Simulation summary

[PET-OMat-S (machine-learned potential)] InAlPBi (No. 156): energy of formation = 0.0 eV/atom
[DFT-r2SCAN] trivanadium tetrasulfide (No. 176): states at the Fermi level = 0.15 per eV per atom
[DFT-r2SCAN] SrAl₂As₂O₇ (No. 155), at 600 K: cubic forces at classical thermal displacements percent of harmonic = 21, four phonon percent of heat carrying phonons scattering = 20, tunnelling percent of conductivity = 18
[r2SCAN + spin-orbit coupling] C₁₆H₁₂FIO₂S (No. 2): r2SCAN gap with the coupling = 3.51 eV
[r2SCAN+rVV10 with HSE06 band edges] Sr₂PdO₃(001) contacted by Cu₃Sn(001) (remark: this method failed a lab check: a barrier's change between two metals on one substrate): electron barrier = 0.63 eV, hole barrier = 1.40 eV
[DFT-r2SCAN] MoP–AlN(0001) interface: interface energy = 2.07 J/m²
[r2SCAN+rVV10] (NH4)2(N2H6)(SO4)2 (P-1): field gradient Vzz (S) = 0.40 ×10²¹ V/m², field gradient's asymmetry (S) = 0.31, quadrupole coupling size (S) = 0.669 MHz, highest NQR line (S) = 0.340 MHz
[DFT-r2SCAN] Sc₂MoO₆ (No. 136): strongest infrared line = 264 cm-1, strongest infrared line's intensity = 5222 km/mol, total infrared intensity = 16829 km/mol, highest polar longitudinal frequency = 789 cm-1
[DFT-r2SCAN] La₄C₂F₅ (No. 71): nearest neighbours (C–C) = 1.43 Å, nearest neighbours (La–C) = 2.26 Å, nearest neighbours (La–F) = 2.53 Å
[DFT-r2SCAN] Mn₂SiS₄ olivine (remark: without scattering by spins): lattice thermal conductivity along a at 300 K by the Boltzmann equation in r2SCAN = 1.69 W/(m K), lattice thermal conductivity along b at 300 K by the Boltzmann equation in r2SCAN = 2.42 W/(m K), lattice thermal conductivity along c at 300 K by the Boltzmann equation in r2SCAN = 3.35 W/(m K), mean lattice thermal conductivity with one isotope of each element at 300 K by the Boltzmann equation in r2SCAN = 2.52 W/(m K), lattice thermal conductivity in its best direction at 300 K by the Boltzmann equation in r2SCAN = 3.35 W/(m K)
[r2SCAN with HSE06 band edges] Rb₂TbYO₄ (No. 164), hydrogen at an interstitial site (Hᵢ), in the growth that favours it most: formation energy with Fermi level at valence band top (charge +1) = -1.45 eV, formation energy with Fermi level at valence band top (charge -1) = 5.68 eV
[r2SCAN+rVV10 shifted to the HSE06 gap] Cs₂RbTbCl₆ (No. 14): refractive index at long wavelengths = 1.62, electronic permittivity = 2.63, refractive index at 589 nm = 1.64, birefringence at long wavelengths = 0.005, birefringence at 589 nm = 0.005, Abbe number = 46
[DFT-r2SCAN] silicon carbide (No. 186), Si 2p level, reference: silicon, in space group 227: binding energy from the valence band top = 99.12 eV, binding energy shift = 0.33 eV, initial state part of the shift = -0.48 eV, screening part of the shift = 0.82 eV
[DFT-r2SCAN] SrMgAg (No. 189): resistivity times mean free path along worst axis = 20.2 ×10⁻¹⁶ Ω m²
[DFT-r2SCAN] La3NiWO6S3 (P63/m): mean Bader basin volume (La) = 18.0 Å³, mean Bader basin volume (Ni) = 9.1 Å³, mean Bader basin volume (W) = 9.2 Å³, mean Bader basin volume (O) = 12.4 Å³, mean Bader basin volume (S) = 21.8 Å³
[r2SCAN+rVV10] Rb₂PtPo₂ (No. 71): energy above hull = 0.0 meV/atom, cohesive energy = 3.28 eV/atom, density = 7.12 g/cm³, formation energy with spin-orbit coupling = -0.653 eV/atom
[r2SCAN+rVV10] Ca₂RhB (No. 160): states at the Fermi level per eV per atom of its element (Ca 3d) = 0.43, states at the Fermi level per eV per atom of its element (Rh 4d) = 0.34, states at the Fermi level per eV per atom of its element (B 2p) = 0.37
[r2SCAN+rVV10] Sn(NH₂)₂F₂ (No. 12): elastic constant (C44) = 10.3 GPa, elastic constant (C55) = 15.6 GPa, elastic constant (C66) = 3.6 GPa, elastic constant (C15) = -8.7 GPa, elastic constant (C25) = -2.9 GPa, elastic constant (C35) = -13.6 GPa
[DFT-r2SCAN] Li₂Ga (No. 63): interband ε2 (3 eV) = 12, interband ε2 (5 eV) = 5.0
[DFT-r2SCAN] ScNiC₂ (No. 129), neutral nickel vacancy (V(Ni)), Ni-rich: defect formation energy = 0.7 eV
[DFT-r2SCAN] Pd6Ga2As (P-62m): unscreened plasma energy of free electrons = 4.74 eV, least unscreened plasma energy over polarisations = 4.33 eV, lowest plasmon = 15.16 eV, sunlight absorbed by an opaque piece = 42 %, daylight through a 10 nm film = 20 %, width of hyperbolic range = 0.00 eV
[DFT-PBEsol] BaAuZn₂Sn (No. 107): elastic constant C33 = 89.40 GPa, elastic constant C44 = 26.12 GPa, Drude plasma energy (mean over directions) = 4.916 eV, Drude plasma energy (in the basal plane) = 4.842 eV, Drude plasma energy (along c) = 5.060 eV, resistivity times mean free path, ρλ (mean over directions) = 15.72 10⁻¹⁶ Ω m²
[DFT-r2SCAN] HfCo4Al (F-43m): site moments (Hf) = -0.29 μB, site moments (Co) = 1.53 μB
[strained cells' levels (r2SCAN, without spin-orbit coupling)] NaGe₃P₃ (No. 26), temperature: 300, bands: hse06, carriers: holes, doping: 19: holes' deformation potential = 1.2 eV
[PET-OMat-S (machine-learned potential)] ordered PbSe₀.₆Te₀.₄ (No. 71): energy of formation = -0.5 eV/atom
[DFT-PBEsol] YTiF₆(001) surface (No. 225), 8.2 Å film: calculated band gap = 0.3 eV
[r2SCAN, harmonic] silica (No. 230): lowest optical phonon at Γ (negative if imaginary) by r2SCAN = 67 cm⁻¹, highest phonon at Γ without the LO shift by r2SCAN = 1219 cm⁻¹, lowest phonon among the waves that double the cell (negative if imaginary) by r2SCAN = 26 cm⁻¹, most imaginary phonon (negative, or 0 if there is none) by r2SCAN = 0 cm⁻¹, top of the phonon spectrum by r2SCAN = 1247 cm⁻¹, mean phonon frequency by r2SCAN = 564 cm⁻¹; vs experiment: SiO2 (rutile (stishovite), P42/mnm): highest zone-centre phonon 967 cm⁻¹ (Raman scattering)
[DFT-r2SCAN] Mn₃Co (No. 71): resistivity times mean free path along worst axis = 20.1 ×10⁻¹⁶ Ω m²
[DFT-r2SCAN] B2 W₀.₅Mo₀.₅: phonon-limited resistivity at 300 K = 6 μΩ cm
[DFT-PBEsol] La₂Au(010) surface (No. 62): work function = 2.9 eV
[r2SCAN+U] perovskite MnVO₃ (No. 62): elastic constant (C44) = 87.4 GPa, elastic constant (C55) = 111 GPa, elastic constant (C66) = 82.3 GPa
[HSE06+D3(BJ)] Hf4ZrS5Se5 (P3m1): calculated band gap = 0.9 eV